Task: estimate the r²SCAN+rVV10 result for Ca2MgSb2 [Cmc21].
Answer: isochoric specific heat at 298 K 0.341 J/(g K)

Q: What does r²SCAN+U+rVV10 give for TlCaFeCl5 [C2/c]?
A: The mean Bader charge (Tl) is 0.79 e, the mean Bader charge (Ca) is 1.60 e, the mean Bader charge (Fe) is 1.34 e and the mean Bader charge (Cl) is -0.75 e.

Q: What does DFT (r2SCAN) give for Ca2Pt4GaAl3 [P-4m2]?
A: The quadrupole coupling size (Ga) is 1.91 MHz and the highest NQR line (Ga) is 0.956 MHz.

Task: estimate the DFT-LDA result for Li2SiSe2S [Cc] (remark: doubtful).
Answer: hole mass (harmonic mean over directions) 1.896 m_e

Q: What does DFT (r2SCAN) give for Ta2Cr3Co [R-3m]?
A: The states at the Fermi level is 0.73 per eV per atom.

Q: What does DFT (r2SCAN) give for CsCaCuF6 [Imma]?
A: The energy above hull is 5 meV/atom, the cohesive energy is 4.20 eV/atom and the density is 3.93 g/cm³.

Q: What does r²SCAN+rVV10 give for RuAl(110) on a SrF2(110) (fluorite structure) substrate?
A: The spacing is 2.34 Å.

Q: What does r²SCAN+rVV10 give for In2TaBr8 [P-1]?
A: The electron mass (at 3° from [011]) is 0.14 m_e, the electron mass (at 3° from the normal to the bc plane) is 2.0 m_e and the electron mass (at 8° from [01−1]) is 7.2 m_e.

Q: What does r²SCAN with HSE06 band edges give for Zr incorporated on the Li sublattice in ferroelectric LiNbO3 (remark: further charges may be stable)?
A: The emission width at 300 K (hole capture at charge +2) is 0.56 eV.

Task: estimate the rMS-RPBEl result for Ba3Sr [Fm-3m].
Answer: density of states within about 0.2 eV of the Fermi level 1.565 states/eV per atom and mean Fermi velocity 2.340 10⁵ m/s

Task: estimate the DFT (r2SCAN) result for Zr2TiPt4Sb4 [I-42m].
Answer: powder d 96.4 pm/V, largest d with pump and harmonic polarised alike 132 pm/V and Miller ratio 0.025 pm/V

Q: What does hybrid DFT (HSE06) give for Sn3N4 [Pnma] (remark: doubtful)?
A: The hole mass (harmonic mean over directions) is 0.850 m_e.

Task: estimate the rMS-RPBEl result for C15 YIr2.
Answer: formation energy -0.79 eV/atom
In experiments on it, the formation enthalpy is -178.2 kJ/mol, or -0.6156 eV/atom (powder, direct synthesis calorimetry at 1473 K).

Q: What does phonons at Γ and the response to a field (r²SCAN) give for skutterudite Ge3Ir2Se3?
A: The static permittivity, as AMSET was given it is 19.1 and the polar phonon's effective energy is 26 meV.

Task: estimate the DFT (r2SCAN) result for Sc3ZnO [Pm-3m].
Answer: magnetic moment 0.00 μB/atom

Q: What does r²SCAN+rVV10 give for C10H6Cl4CuF2N2 [P-1]?
A: The energy above hull is 272 meV/atom, the cohesive energy is 4.77 eV/atom and the density is 2.03 g/cm³.

Task: estimate the MACE-MPA-0 (machine-learned potential) result for Ga3AlN3As [P3m1].
Answer: formation energy -0.48 eV/atom

Q: What does DFT (r2SCAN) give for BaNi5InP2 [P4/mmm]?
A: The electrons per atom (filled shells, Ba 5p) is 6.0, the band centre from the Fermi level (filled shells, Ba 5p) is -13.71 eV, the electrons per atom (filled shells, Ni 3d) is 8.9, the band centre from the Fermi level (filled shells, Ni 3d) is -1.93 eV, the electrons per atom (filled shells, In 5s) is 1.3 and the band centre from the Fermi level (filled shells, In 5s) is -6.91 eV.

Task: estimate the DFT (r2SCAN) result for La2Pt3ZnSi4 [P-4m2].
Answer: reflectance (450 nm) 44 %, reflectance (550 nm) 45 %, reflectance (633 nm) 42 % and reflectance (650 nm) 42 %

Task: estimate the PBEsol + SOC result for BaCa2Ag2Sn2 [R-3m].
Answer: resistivity at 300 K (a) 59 μΩ cm and resistivity at 300 K (c) 61 μΩ cm

Task: estimate the DFT (r2SCAN) result for HfCo6Ge6 [P6/mmm].
Answer: mean Bader basin volume (Hf) 13.1 Å³, mean Bader basin volume (Co) 11.2 Å³ and mean Bader basin volume (Ge) 14.4 Å³

Q: What does DFT (r2SCAN) give for Y3Pd2Zn9 [Immm]?
A: The states at the Fermi level is 0.49 per eV per atom.

Q: What does DFT-LDA give for Sc2Te(100) [C2/m] (22.5 Å slab)?
A: The work function is 3.74 eV.

Task: estimate the PET-OMAD-S (machine-learned potential) result for Mg2YIn3 [Cmmm].
Answer: lowest optical phonon at the zone centre (negative if imaginary) 79.14 cm⁻¹

Task: estimate the PET-MAD-S 1.6 (machine-learned potential) result for CaPd2Sn [R-3m] (remark: without LO-TO splitting).
Answer: highest zone-center phonon 209 cm-1

Q: What does DFT (r2SCAN) give for SrZnOTe [P63mc] (at T = 300 K)?
A: The frequency below which heat is carried in 100 nm grains (50%) is 62 cm-1 and the frequency below which heat is carried in 100 nm grains (90%) is 129 cm-1.

Q: What does r²SCAN+rVV10 give for Y8Pt3AsTe4 [R-3m]?
A: The interband ε2 (0.5 eV) is 50, the interband ε2 (0.75 eV) is 23, the interband ε2 (1 eV) is 13, the interband ε2 (1.25 eV) is 8.1, the interband ε2 (1.5 eV) is 5.5 and the interband ε2 (2 eV) is 3.0.

Q: What does hybrid DFT (HSE06) give for Y5PTe5 [C2/m]?
A: The calculated band gap is 0.00 eV.

Q: What does DFT (r2SCAN) give for Hf3Sn [Pm-3m]?
A: The plasma frequency is 3.61 eV, the rms Fermi velocity is 4.20 ×10⁵ m/s and the resistivity times mean free path is 16.3 ×10⁻¹⁶ Ω m².

Q: What does DFT (r2SCAN) give for SrAgO2 [P4/mmm]?
A: The field gradient Vzz (O) is 15.4 ×10²¹ V/m², the field gradient's asymmetry (O) is 0.11, the quadrupole coupling size (O) is 9.52 MHz and the highest NQR line (O) is 2.85 MHz.

Q: What does DFT (r2SCAN) give for Ga2S2Te [I41md] (+0.75% biaxial strain in the (110) plane)?
A: The strain normal to the (110) plane is -0.505 %.

Q: What does DFT (r2SCAN) give for Mg3Au2Zn [P4/mmm]?
A: The width of hyperbolic range is 0.00 eV and the mean interband ε2 from 800 to 2500 nm is 55.